Calculated properties

AgGaSi2P4 (I-42m) was studied in HSEsol, where its E_form equals -0.21 eV/atom.
Sr2Sm2Zr3F22 (C2/m) was studied in PBE0, where its E_form equals -4.08 eV/atom.
LuCuAs2 (P4/nmm) was studied in r²SCAN, where its E_form equals -0.84 eV/atom.
Within r²SCAN, TlMnScSe3 (R3m) is found to have an E_form of -1.27 eV/atom.
Within GGA-PBE, La3Al2I2 (C2/m) is found to have an E_form of -0.87 eV/atom.
Within r²SCAN, NaBC (P6_3/mmc) is found to have an E_form of -0.12 eV/atom.
Within r²SCAN, Ba2PN3 (Cmcm) is found to have an E_form of -1.01 eV/atom.
Sc3AlH (Pm-3m) was studied in r²SCAN, where its E_form equals -0.39 eV/atom.
Within GGA-PBE, LaPdSn (P-62m) is found to have an E_form of -0.94 eV/atom.
Within PET-OMat-S (machine-learned potential), L12 Pt3Y is found to have an E_form of -1.01 eV/atom. When it is measured, the formation enthalpy is -347.6 kJ/mol (direct synthesis calorimetry).
DyZnSb2 (P4/nmm) was studied in r²SCAN, where its E_form equals -0.57 eV/atom.
Within r²SCAN, Zr3As2Se (Immm) is found to have an E_form of -1.27 eV/atom.
Within r²SCAN+rVV10, Rb3(OH)3·2H2O (Pm) is found to have an E_form of -1.34 eV/atom.
LaIr3Al2 (P6/mmm) was studied in r²SCAN, where its E_form equals -0.92 eV/atom.
Rb2HgF4 (P4/mmm) was studied in r²SCAN, where its E_form equals -2.35 eV/atom.
Within vdW-DF-cx, ZnSiN2 (P3m1) is found to have an E_form of -0.75 eV/atom.